Computed values

We ran PBEsol on LaIrCu (Imma) and found that its DOS within ~0.2 eV of E$_{F}$ is 0.488 states/eV per atom, its Voigt–Reuss–Hill shear modulus is 43.79 GPa, its VRH-averaged elastic modulus E is 118.9 GPa, its isotropically averaged Drude plasma energy is 3.224 eV, its bulk resistivity × MFP, directional mean is 19.80 10⁻¹⁶ Ω m² and its Poisson's ratio (Hill) is 0.358. We ran HSE06 on Mg$_{2}$Rh$_{3}$O$_{8}$ (C2/m) and found that its largest sphere-integrated Rh moment magnitude is 0.53 μB and its largest sphere-integrated O moment magnitude is 0.40 μB. We ran r2SCAN on Mn$_{4}$Fe (P2$_{1}$3) and found that its G-modulus is 76 GPa and its Young's modulus is 176 GPa. When Ca2ScRuO6 (010) (P2_1/c, monoclinic) (O termination above O and Ca, from the bulk band edges) is calculated with r2SCAN, the surface EA is 4.9 eV. Measurements on Na2ZnGeO4 (Pc) find a volume of 13.26 Å³/atom (diffraction). We ran HSE06 on Na$_{2}$ZnGeO$_{4}$ (Pc) and found that its atomic volume is 13 Å3/atom. We ran r2SCAN on La$_{6}$RhIr$_{2}$N (R3) and found that its average interband dielectric loss factor ε″ over the 800–2500 nm band is 30. When LaCoCuGe2 (I-4m2) is calculated with r2SCAN, the germanium electric field gradient (V$_{zz}$) is 8.75 ×10²¹ V/m², the asymmetry parameter of the electric field gradient at Ge is 0.21, the Ge NQCC (absolute value) is 41.5 MHz and the max. NQR freq. (Ge) is 6.89 MHz. When Ca$_{3}$Zn$_{2}$In$_{3}$ (Cmcm) is calculated with r2SCAN, the bulk resistivity times mean free path along the axis where the product is largest is 30.3 ×10⁻¹⁶ Ω m². When O on P's site in wurtzite InP (P63mc) (in the growth that favours it most) is calculated with r2SCAN+rVV10 with HSE06 band edges, the formation energy (charge +1, Fermi level at VBM) is 0.82 eV, the formation energy (charge 0, Fermi level at VBM) is 1.86 eV and the formation energy (charge -1, Fermi level at VBM) is 3.24 eV. When Ba$_{2}$Ag$_{3}$InSn$_{4}$ (P$\bar{4}$m2) is calculated with r2SCAN, the imaginary part of the interband dielectric function at 0.5 eV is 46, the imaginary part of the interband dielectric function at 0.75 eV is 22, the imaginary part of the interband dielectric function at 1 eV is 15, the imaginary part of the interband dielectric function at 1.25 eV is 11, the imaginary part of the interband dielectric function at 1.5 eV is 14 and the imaginary part of the interband dielectric function at 2 eV is 17. We ran PBE0 on the N$_\text{O}$ defect in cubic yttrium(III) oxide and found that its (+4/+2) transition level above the valence band is 1.65 eV, its (+2/0) transition level above the valence band is 2.15 eV and its (0/-1) acceptor level above the valence band is 2.83 eV. When Zr3SSe3Te2 (P3m1) (-2.4% biaxial strain in the (0001) plane) is calculated with r2SCAN+D3(BJ), the atomic volume is 26 Å3/atom.